| compound | symmetry | system | functional | volume [Å³ per atom] | measured |
|---|---|---|---|---|---|
| Pb3SeTe2 | Cmmm, #65 | at 8 GPa | r²SCAN | 26.4 | - |
| In2TaNbO8 | P2, #3 | - | LDA | 11.8 | - |
| TiAsO3 | P-1, #2 | - | r2SCAN+U+rVV10 | 13.7 | - |
| La3Cu | Pnma | +0.75% biaxial strain in the (001) plane | GGA-PBEsol | 29.5 | - |
| sylvanite AgAuTe4 | - | - | r2SCAN+rVV10 | 28.4 | volume = 27.81 Å³/atom (diffraction) |
| Sc5Ge3 | I4/mcm, #140 | - | r²SCAN | 20.2 | - |
| TaNbN2 | Pbcm, #57 | 2 + 2 superlattice | GGA-PBEsol | 10.4 | - |
| rhombohedral perovskite lanthanum chromium oxide | - | - | r²SCAN | 11.7 | volume = 11.79 Å³/atom (diffraction) |
| In3P2 | P-3m1, #164 | - | SOGGA11 | 24.1 | - |
| Ba3SrN4Cl2 | P1 | - | PET-OMAD-S (machine-learned potential) | 21.9 | - |
| Sn3InN | Pm-3m, #221 | - | r²SCAN | 22.2 | - |
| SrNiAuZn2 | Cmcm, #63 | - | HSE06 | 19.9 | - |
| AgAuCuPSe4 | I-4, #82 | - | MACE-MPA-0 (machine-learned potential) | 23.8 | - |
| TlV4O8 | Cm, #8 | - | r2SCAN+U | 11.4 | - |
| In3SbS2 | Cc | - | r2SCAN+rVV10 | 28.1 | - |
| MgZnSe2 | P3m1, #156 | - | PET-OMAD-S (machine-learned potential) | 24.2 | - |
| Th3Pt4 | R-3, #148 | - | r²SCAN | 22.7 | - |
| Ni5Pt7 | C2/m, #12 | - | r²SCAN | 13.6 | - |
| Zn2PdNi | P4/mmm | - | GGA-PBEsol | 12.7 | - |
| Ca2ZrNbN4 | P2/m, #10 | - | r²SCAN | 12.6 | - |
| YSeF (yttrium fluoroselenide) | C2/m, #12 | - | r2SCAN+D3(BJ) | 21.0 | YSeF (Pnma): volume = 21.28 Å³/atom (diffraction) |
| SrMoO3 (strontium molybdate(IV)) | P-1, #2 | - | r2SCAN+U | 12.8 | - |
| FePd6Bi | P4/mmm, #123 | - | r²SCAN | 15.8 | - |
| La12Fe6Bi | Im-3, #204 | - | r²SCAN | 29.3 | - |